Simulation summary

Within HISS, rhombohedral LiCu₃ (R3̄m, no. 166) is found to have a calculated VBM–CBM gap of 0.00 eV.
Within DFT-r2SCAN, monoclinic Pt₅Cu₇ (P2, no. 3) is found to have a DOS at E_F with SOC of 0.42 per eV per atom and an atomisation energy per atom including spin-orbit effects of 4.56 eV per atom.
ZrAtBr2 (Ama2) was studied in r2SCAN+rVV10, where its electric field gradient V_zz at Zr equals -11.7 ×10²¹ V/m², its EFG asymmetry parameter η at the Zr site equals 0.14, its magnitude of e²qQ/h at the Zr site equals 49.8 MHz, its highest NQR transition frequency for Zr equals 14.9 MHz, its electric field gradient V_zz at At equals 41.2 ×10²¹ V/m² and its EFG asymmetry parameter η at the At site equals 0.84.
Experimentally, Cu (Fm-3m) has a volume of 11.81 Å³/atom (diffraction). Cu (R-3m) was studied in GFN1-xTB (tight binding), where its atomic volume equals 14.0 Å3/atom.
Ba4BiO6 (R-3c) was studied in DFT-r2SCAN, where its ρ equals 6.74 g/cm³, its energy relative to competing phases equals 35 meV per atom, its cohesion energy equals 4.87 eV per atom and its D(E_F) equals 0.09 per eV per atom.
Within DFT-HSE06, Pd2Cu2Sn (I4mm) (remark: without LO-TO splitting) is found to have a highest-frequency Γ mode without LO–TO splitting of 182 cm-1.
tetragonal Ba₂Mg₄Au₂ZnCd (P4mm, no. 99) was studied in r2SCAN+rVV10, where its atomic volume equals 25.9 Å3/atom.
Within DFT-r2SCAN, BiCu2O4 (I41/a) is found to have a bulk modulus of 157 GPa.
Ba2AgSi (R3m) was studied in PET-OMAD-S (machine-learned potential), where its enthalpy of formation equals -0.32 eV per atom.
Within DFT-r2SCAN, the (101̄0) surface of hexagonal CaPt₃Ga₂ (P6/mmm, no. 191) (outermost layer a half layer of CaPt, subsurface Ga) is found to have a work function of 3.37 eV.
La3Al4Sn2 (P-62m) was studied in DFT-r2SCAN, where its real part of the relative permittivity at 633 nm equals 2.2 and its imaginary relative permittivity (2nk) at 633 nm equals 30.
Within r2SCAN+U, monoclinic NaLiMn(CO₃)(PO₄) (P2₁, no. 4) is found to have a magnitude of e²qQ/h at the Li site of 0.115 MHz, a highest NQR transition frequency for Li of 0.062 MHz, an electric field gradient V_zz at Mn of 2.39 ×10²¹ V/m², an EFG asymmetry parameter η at the Mn site of 0.06, a magnitude of e²qQ/h at the Mn site of 19.1 MHz and a highest NQR transition frequency for Mn of 5.72 MHz.
orthorhombic Ba₂PtO₃ (Immm, no. 71) was studied in r2SCAN with spin–orbit coupling (remark: The undoped crystal's own electrons and holes change the coefficient by 10 μV/K or more up to 10¹⁸ per cm³ at 300 K, up to 10²⁰ at 600 K and up to 10²⁰ at 900 K, and the second set's often at heavier doping and lower temperature too. Those values, of which some even have their sign reversed, hang on the gap, and on giving electrons and holes the same relaxation time. r2SCAN usually makes a gap too narrow. HSE06 gives these bands a gap of 1.71 eV), where its conductivity-to-relaxation-time ratio (undoped, c direction, 300 K) equals 0.00028 ×10¹⁸ per Ω m s, its conductivity-to-relaxation-time ratio (undoped, c direction, 600 K) equals 0.021 ×10¹⁸ per Ω m s and its conductivity-to-relaxation-time ratio (undoped, c direction, 900 K) equals 0.091 ×10¹⁸ per Ω m s.
Within HSE06+D3, tetragonal Bi₁₅O₁₆Te₂Cl₁₅ (P4mm, no. 99) is found to have a calculated SOC-corrected band gap of 1.43 eV, a ρ of 7.98 g/cm³ and an energy relative to competing phases of 43 meV per atom.
Within DFT-r2SCAN, silicon-III is found to have a mean on-site interatomic force constant (IFC) for Si of 193 N/m.
The (010) surface of thortveitite-type manganese pyrophosphate (outermost layer Mn, subsurface 2 O, from the bulk band edges) was studied in r2SCAN+U, where its E_vac − E_VBM equals 5.77 eV.
Within r2SCAN+rVV10 with HSE06 band edges, orthorhombic Bi₂TeO₅ (100) with a cubic KMgF₃ (100) overlayer is found to have a VBO (KMgF₃ − Bi₂TeO₅) of -2.69 eV and a CBO (KMgF₃ − Bi₂TeO₅) of 4.02 eV.
Within r2SCAN with HSE06 band edges, Cl at the O position in rhombohedral magnesium orthotellurate (R3, no. 146) (9b site (0.05, 0.37, 0.28), under growth conditions most favorable to the defect) is found to have a ΔH_f (E_F = E_VBM + E_g/2) of 2.24 eV.
Cu3Si (Pmm2) was studied in DFT-r2SCAN, where its d_NN(Cu–Si) equals 2.49 Å and its nearest-neighbour Cu–Cu distance equals 2.51 Å.
orthorhombic Y₃GaSe₂ (Immm, no. 71) ((001) in-plane biaxial strain of -2%) was studied in DFT-r2SCAN, where its distance from selenium to the furthest atom in its first coordination sphere equals 2.933 Å and its (001) out-of-plane strain equals 1.421 %.
The 189Os Mössbauer spectrum of monoclinic RbTlOsCl₆ (C2, no. 5) was studied in r2SCAN+rVV10, where its osmium isomer shift δ_IS (rel. to Ir-189 source) equals 1.04 mm/s.
trigonal IrVI₆ (P3̄1m, no. 162) was studied in r2SCAN+U+rVV10, where its total magnetic moment per atom equals 0.00 μB/atom.
Within DFT-r2SCAN, monoclinic Ca₃Cd₂O₅ (C2/m, no. 12) is found to have a mean atoms-in-molecules (AIM) charge on Ca of 1.54 e, a mean atoms-in-molecules (AIM) charge on Cd of 1.19 e and a mean atoms-in-molecules (AIM) charge on O of -1.40 e.
Within r2SCAN+U, tetragonal CaMg₃₀MnO₃₂ (P4/mmm, no. 123) is found to have a magnitude of e²qQ/h at the Mn site of 6.21 MHz and a highest NQR transition frequency for Mn of 1.86 MHz.
rhombohedral Sc₃GaO₆ (R3̄, no. 148) was studied in DFT-r2SCAN, where its shear elastic modulus equals 86 GPa and its Young's modulus equals 223 GPa.
Experiment gives Ca3AlN3 (monoclinic, P21/c) a density of 2.993 g/cm³ (single crystal, calculated from X-ray cell). hexagonal Ca₃AlN₃ (P6₃/m, no. 176) was studied in DFT-r2SCAN, where its ρ equals 2.81 g/cm³, its energy relative to competing phases equals 70 meV per atom and its cohesion energy equals 4.60 eV per atom.
Within DFT-r2SCAN, indium antimonide-I (ε_[110] = -1%, uniaxial) is found to have an E(ε) − E(0) of 0.635 meV per atom and a σ_uniaxial (tensile > 0) of -0.595 GPa.
Within DFT-r2SCAN, the (100) surface of CaSc2Pd2 (P4/mbm) (11.7 Å film) is found to have a work function of 3.61 eV.
Mo at the Sb position in rhombohedral lithium hexafluoroantimonate (R3̄, no. 148) was studied in r2SCAN with HSE06 band edges, where its unpaired electron count at charge +1 equals 0.00, its unpaired electron count at charge 0 equals 1 and its unpaired electron count at charge -1 equals 2.
rhombohedral iridium(III) sulfide (R3̄c, no. 167) was studied in DFT-r2SCAN, where its stiffness matrix element C11 equals 312 GPa, its stiffness matrix element C12 equals 129 GPa, its stiffness matrix element C13 equals 133 GPa, its stiffness matrix element C33 equals 230 GPa, its stiffness matrix element C44 equals 135 GPa and its stiffness matrix element C14 equals -16.8 GPa.
hexagonal lanthanum oxide (temp. 300 K) was studied in DFT-r2SCAN, where its frequency at which the normalised accumulated lattice thermal conductivity reaches 50% equals 68 cm-1 and its frequency at which the normalised accumulated lattice thermal conductivity reaches 90% equals 255 cm-1.
Y4Si2C (C2/m) was studied in DFT-r2SCAN (remark: metallic, and in good metals electrons carry most of the heat), where its B/G ratio equals 1.69, its v_l equals 5.58 km/s, its shear wave velocity equals 3.21 km/s, its average speed of sound equals 3.56 km/s, its Debye temp. equals 379 K and its minimum phonon thermal conductivity equals 0.85 W/(m·K).